Q: What does rev-vdW-DF2 give for an ultrathin sheet of lead(II) bromide (PbBr<sub>2</sub>) [Cmce, no. 64] (1 layer)?
A: The cleavage energy is 0.16 J/m².

Task: estimate the DFT-r2SCAN result for YPdGa [Pnma, no. 62].
Answer: density 7.49 g/cm³, cohesive energy 4.63 eV/atom and states at Fermi level 0.56 per eV per atom

Task: estimate the DFT-PBE result for the (001) CdSbS<sub>2</sub>Cl surface [Pnma, no. 62] (12.8 Å film).
Answer: surface electron affinity 4.54 eV

Task: estimate the r2SCAN+rVV10 result for Cs2CaYbCl6 [Fm-3m].
Answer: net magnetic moment 0.00 μB per atom

Q: What does DFT-r2SCAN give for TiNb2Zn [P42/mmc]?
A: The density is 7.42 g/cm³, the energy above competing phases is 71 meV/atom, the cohesive energy is 4.81 eV/atom and the states at Fermi level is 1.11 per eV per atom.

Q: What does PBE, for the best-conducting or the mean polarisation give for PdAuAl<sub>4</sub> [P4/mmm, no. 123] (wavelength: 633, thickness: 10)?
A: The energy of the lowest plasmon for the best-conducting or the mean polarisation is 2.27 eV.

Q: What does r2SCAN+SOC give for A15 V<sub>3</sub>Au [Pm-3n, no. 223]?
A: The volume is 14.1 Å³ per atom.
As measured, V3Au (Pm-3m) has a volume of 15.57 Å³/atom (diffraction).

Q: What does DFT-HSE06 give for AgBiF<sub>4</sub> [P-6, no. 174]?
A: The volume is 14.1 Å³ per atom.

Q: What does B3LYP give for LiZnP [F-43m]?
A: The calculated band gap is 2.54 eV.
Experiment gives it a band gap of 2.04 eV (optical measurement at room temperature).

Task: estimate the DFT-r2SCAN result for WAlC<sub>2</sub> [P3m1, no. 156].
Answer: volume 12.6 Å³ per atom

Task: estimate the r2SCAN+rVV10 result for the (001) LaNiSi surface [P4/nmm, no. 129] (no spin).
Answer: surface energy 0.58 J/m²

Q: What does PET-OMAD-S (machine-learned potential) give for cristobalite-type boron arsenate?
A: The shear modulus (Hill average) is 43.98 GPa, the Young's modulus (Hill average) is 103.9 GPa, the elastic constant C11 is 118.1 GPa, the elastic constant C12 is -6.92 GPa, the elastic constant C13 is 42.26 GPa and the elastic constant C33 is 106.1 GPa.

Task: estimate the DFT-PBEsol result for NaPd<sub>3</sub>H [Pm-3m, no. 221] (compare: mixture).
Answer: volume in PBEsol 12.82 Å³ per atom and formation energy in PBEsol -0.107 eV per atom

Task: estimate the DFT-PBEsol result for delafossite CuGaO2 [R-3m] (+1% biaxial strain in the (0001) plane).
Answer: calculated band gap 0.89 eV
In the lab, unstrained CuGaO2 (R-3m) shows a band gap of 2.55 eV (powder, optical absorption).

Task: estimate the r2SCAN+rVV10 result for ordered AuBr<sub>0.5</sub>Cl<sub>0.5</sub> [Cmm2, no. 35].
Answer: formation energy -0.20 eV per atom

Q: What does HSE06 with spin-orbit coupling where it matters give for CsIO3 [Pmn21] (carriers: both)?
A: The mean electron effective mass is 0.68 electron masses.

Task: estimate the DFT-r2SCAN result for hexagonal ZrP [P63/mmc].
Answer: resistivity at 300 K 29.7 μΩ cm

Task: estimate the PBE0@PBE result for Ga<sub>2</sub>AlN<sub>3</sub> [P3m1, no. 156] (+1% biaxial strain in the (0001) plane).
Answer: calculated band gap 4.19 eV
Measurements on Ga2AlN3 (alloy, P63mc) find a band gap of 4.09 eV (film, photoluminescence peak).

Task: estimate the DFT-r2SCAN result for Ni<sub>2</sub>AlSi<sub>3</sub> [Pn-3m, no. 224].
Answer: density 4.78 g/cm³, cohesive energy 4.95 eV/atom and states at Fermi level 0.19 per eV per atom

Task: estimate the Boltzmann equation in PET-MAD, on a structure that the potential relaxed and DFT didn't result for SrZn<sub>2</sub>As<sub>2</sub> [P-3m1, no. 164] (temperature: 300, grain: 50).
Answer: share of the lattice thermal conductivity that is tunnelling between modes at 300 K by the Boltzmann equation in a learned potential 3 %, share of the heat-carrying phonons' scattering that is by four-phonon collisions at 300 K by the Boltzmann equation in a learned potential 7 %, free path beyond which half of the heat is carried at 300 K by the Boltzmann equation in a learned potential 44.5 nm, lattice thermal conductivity along a at 300 K by the Boltzmann equation in a learned potential 5.23 W/(m K), lattice thermal conductivity along b at 300 K by the Boltzmann equation in a learned potential 5.23 W/(m K) and lattice thermal conductivity along c at 300 K by the Boltzmann equation in a learned potential 3.68 W/(m K)

Task: estimate the DFT-PBEsol result for hexagonal lithium peroxide (at 4.5 GPa).
Answer: lattice constant a 3.073 Å, lattice constant c 7.425 Å, density 2.510 g/cm³, mean distance to the nearest neighbour 1.767 Å, shortest distance from Li to its first shell of neighbours 1.931 Å and longest distance from Li to its first shell of neighbours 2.084 Å
When LiO (P63/mmc) at ambient pressure is measured, the density is 2.3 g/cm³. When LiO (P63/mmc) at ambient pressure is measured, a = 3.164, c = 7.724 Å (diffraction).

Task: estimate the DFT-r2SCAN result for diyttrium carbide electride [R-3m, no. 166].
Answer: share of sunlight that a flat surface absorbs 62 %, plasmonic quality −ε1/ε2 at 633 nm 0.00, reflectance at 633 nm 38 %, transmittance of daylight through a film 10 nm thick 47 %, contrast of the reflectance between polarisations at 633 nm 6 points and ratio of the second-greatest to the greatest of the three principal plasma energies 1

Q: What does DFT-PBE give for iron germanide (FeGe) [C2/m, no. 12]?
A: The formation energy is -0.10 eV per atom.

Q: What does DFT-r2SCAN give for cubic calcium indium sulfide?
A: The density is 3.80 g/cm³, the energy above competing phases is 64 meV/atom and the cohesive energy is 3.86 eV/atom.
When it is measured, the density is 4.1 g/cm³ (spinel).

Q: What does DFT-PBEsol give for LaYCd2In2 [P3m1]?
A: The resistivity at 300 K is 27.6 μΩ cm.

Task: estimate the r2SCAN+rVV10 result for the (114) YbGa<sub>5</sub> surface [I4/mmm, no. 139].
Answer: work function 4.10 eV

Task: estimate the DFT-r2SCAN result for ScOs<sub>2</sub>Si<sub>2</sub> [I4/mmm, no. 139].
Answer: formation energy -0.66 eV per atom

Task: estimate the r2SCAN+rVV10 result for LiSc4Se5 [I4/m].
Answer: width of the clear window above the lowest plasmon 0.00 eV, width of the hyperbolic range of photon energy 0.00 eV, chroma C* 31, lightness L* 35, redness a* 24 and yellowness b* -20

Task: estimate the revTPSS result for Ti3Al [I4/mmm] (remark: doubtful: it includes the strain energy of another functional's geometry).
Answer: formation energy -0.26 eV per atom
In the lab, Ti3Al (ε) shows a formation enthalpy of -110 kJ/mol.

Q: What does DFT-PBEsol give for Zr<sub>2</sub>CN [P-3m1, no. 164] (3 + 3 superlattice)?
A: The density is 7.035 g/cm³, the mean distance to the nearest neighbour is 2.281 Å, the lattice constant a is 3.218 Å, the lattice constant c is 16.46 Å, the mean distance from N to its 6 nearest neighbours is 2.317 Å and the mean distance from C to its 6 nearest neighbours is 2.303 Å.

Q: What does DFT-r2SCAN give for Li<sub>2</sub>EuGeS<sub>4</sub> [I-42m, no. 121]?
A: The density is 3.70 g/cm³, the energy above competing phases is -30 meV/atom and the cohesive energy is 4.04 eV/atom.
Experiment gives it a density of 3.694 g/cm³ (tetragonal, 173 K, calculated from X-ray cell).

Task: estimate the DFT-r2SCAN result for a N dopant on an O site (N<sub>O</sub>) (next to 3 Ca and 3 Sr) in Sr<sub>2</sub>CaO<sub>3</sub> [P-3m1, no. 164] (under -2.4% of biaxial strain in the (0001) plane ({111} on the underlying cubic axes), 1 in 12).
Answer: largest spin moment on one atom 0.571 μB